Computed values

crystal & space group & case & method & result & expt. \\
\hline
vacancy-ordered double perovskite cesium hexachlorostannate & - & at 4.5 GPa & PET-OMAD-S (machine-learned potential) & average volume per atom 25 Å³/atom & Cs2SnCl6 (Fm-3m) at ambient pressure: volume = 30.77 Å³/atom (diffraction) \\
trigonal Hf2Si3Ti & P-3m1 & - & DFT-r2SCAN & lowest zone-center optical phonon frequency (negative if imaginary) 105.0 cm-1 & - \\
triclinic Co2Li11N7 & P1 & - & DFT-r2SCAN & energy change from FM to the most stable non-FM ordering -17 meV per magnetic atom & - \\
tetragonal GeHgS4Zn & I-4 & - & DFT-r2SCAN & average volume per atom 23 Å³/atom & - \\